crystal  space group  system  theory  remark  result  measured
GaAu2Sb  R-3m  -  PET-OMAD-S (machine-learned potential)  doubtful: it relaxed to a cell whose proportions differ from the given one's by over 8%  lowest Γ-point phonon frequency excluding acoustic modes (imaginary reported as negative) 70.46 cm-1  -
LiH  R3m  -3% biaxial strain in the (0001) plane  r2SCAN+D4  -  lowest Γ-point phonon frequency excluding acoustic modes (imaginary reported as negative) 232.1 cm-1; mean high-frequency relative permittivity 3.818; n_avg (long-wavelength limit, mean over directions) 1.954; birefringence n∥ − n⊥ relative to the optic axis 0.030  unstrained LiH (Fm-3m): electronic permittivity 3.6 (low temperature), refractive index 1.9 (prism indices at 436-589 nm extrapolated to infinite wavelength)
Ag2TeI4  I4/m  under biaxial strain of +1.6% in the (100) plane  GFN1-xTB (tight binding)  -  lowest Γ-point phonon frequency excluding acoustic modes (imaginary reported as negative) 37.03 cm-1  -
L12 TaRh3  Pm-3m  -3.6% uniaxial strain along [110], other dimensions held  DFT-HSE06  -  lowest Γ-point phonon frequency excluding acoustic modes (imaginary reported as negative) 130.8 cm-1  -
Sc3CoAl3Ge2  P-62m  +0.5% biaxial strain in the (10-10) plane  DFT-PBEsol  -  lowest Γ-point phonon frequency excluding acoustic modes (imaginary reported as negative) 166.8 cm-1  -
La2InSi  Amm2  -  PET-OMAD-S (machine-learned potential)  -  lowest Γ-point phonon frequency excluding acoustic modes (imaginary reported as negative) 74.24 cm-1  -
ScHfN  P-6m2  -  DFT-r2SCAN  -  lowest Γ-point phonon frequency excluding acoustic modes (imaginary reported as negative) 47.99 cm-1  -
α-N  Pa-3  -  r2SCAN+D3(BJ)  doubtful: the result may have an error that comes from the set-up or the analysis  lowest Γ-point phonon frequency excluding acoustic modes (imaginary reported as negative) -27.29 cm-1  -
N2S3O2  C2/c  under 4 GPa  PET-OMat-S+D3(BJ) (machine-learned potential)  -  lowest Γ-point phonon frequency excluding acoustic modes (imaginary reported as negative) 55.59 cm-1  -
ordered Ga0.2Al0.8N  Imm2  -  PET-OMat-S+D3(BJ) (machine-learned potential)  -  lowest Γ-point phonon frequency excluding acoustic modes (imaginary reported as negative) 158.0 cm-1  -
Zr2ZnIn  I4/mmm  -  MACE-MPA-0 (machine-learned potential)  -  lowest Γ-point phonon frequency excluding acoustic modes (imaginary reported as negative) 111.5 cm-1  -
TeS2  R-3m  -3% (0001) biaxial strain, out-of-plane dimension fixed  vdW-DF3-opt2  -  lowest Γ-point phonon frequency excluding acoustic modes (imaginary reported as negative) 128.1 cm-1  -